Reported measurements

- Th2N2Te (U2N2Sb type, I4/mmm, Z = 2, X-ray diffraction): unit cell volume (experimental) 218.1 Å³, or 21.81 Å³ per atom
- Li3OBr (antiperovskite, Pm-3m, 5 atoms per cell): unit cell volume (experimental) 64.96 Å³, or 12.99 Å³ per atom
- Sr2RuO4 (K2NiF4 type, I4/mmm, Z = 2): unit cell volume (experimental) 191.1 Å³, or 13.65 Å³ per atom
- SiNi2O4 (Pnma, 28 atoms per cell, 298 K, diffraction): unit cell volume (experimental) 282.7 Å³, or 10.10 Å³ per atom
- Ca(BH4)2 (P42/m, P42/m, Z = 2, powder, 480 K, X-ray and neutron diffraction): unit cell volume (experimental) 210.7 Å³, or 9.58 Å³ per atom
- ZrRu (Pm-3m, Z = 1, diffraction): unit cell volume (experimental) 34.42 Å³, or 17.21 Å³ per atom
- RbBO2 (R-3c, hexagonal axes, Z = 18): unit cell volume (experimental) 1176 Å³, or 16.33 Å³ per atom
- Y6MgAl7Fe2Ge4 (P4/mbm, Z = 2, 296 K, diffraction): unit cell volume (experimental) 776.8 Å³, or 19.42 Å³ per atom